Crystal  Symmetry  Functional  BR (300 K, PBEsol) [GPa]  observed
rock-salt lanthanum arsenide  -  PBEsol, Reuss's bound at 300 K  68.8  bulk modulus 92 GPa
hexagonal Ir3NZr5  P6_3/mcm  PBEsol, Reuss's bound at 300 K  190.1  -
B2 NiGa  Pm-3m  PBEsol, Reuss's bound at 300 K  163.5  -
MoGaB  Cmcm  PBEsol, Reuss's bound at 300 K  213.5  -
hexagonal Pa5Sb3Sn  P6_3/mcm  PBEsol, Reuss's bound at 300 K  105.3  -
cubic BMg2Pd6  Fm-3m  PBEsol, Reuss's bound at 300 K  150.8  -
orthorhombic BNTi2  Cmcm  PBEsol, Reuss's bound at 300 K  234  -
CrB-type tantalum monoboride  -  PBEsol, Reuss's bound at 300 K  294  bulk modulus 302 GPa (compression measurement)
cubic CaH6ReSc  F-43m  PBEsol, Reuss's bound at 300 K  75  -
rhombohedral CuO2Tb  R-3m  PBEsol, Reuss's bound at 300 K  123.9  -
tetragonal PdPt2Ta  I4/mmm  PBEsol, Reuss's bound at 300 K  269.5  -
tetragonal B2Mg2Pd5Zn  P4/mbm  PBEsol, Reuss's bound at 300 K  146.4  -